Simulation summary

At the DFT-r2SCAN level, CaMgAg in P-62m shows a formation enthalpy of -0.26 eV/atom.

At the DFT-PBE level, In₂Ir₃Ac in #191 shows a formation enthalpy of -0.27 eV/atom.

In experiments on unstrained Cd (P63/mmc), the volume is 21.59 Å³/atom (diffraction). According to DFT-PBEsol, hcp Cd in #194 (+1.5% biaxial strain in the (10-10) plane) has a cell volume per atom of 21.3 Å3/atom.

According to PBEsol+DMFT at 600 K, paramagnetic, MnCl₃ in #12 (double counting: following, kelvin: 600) has a paramagnetic DFT+DMFT gap of 1.0 eV, a largest long-lived local moment along one axis in paramagnetic DMFT of 4.0 Bohr magnetons and a largest instantaneous local magnetic moment along one axis from DMFT of 4.13 Bohr magnetons.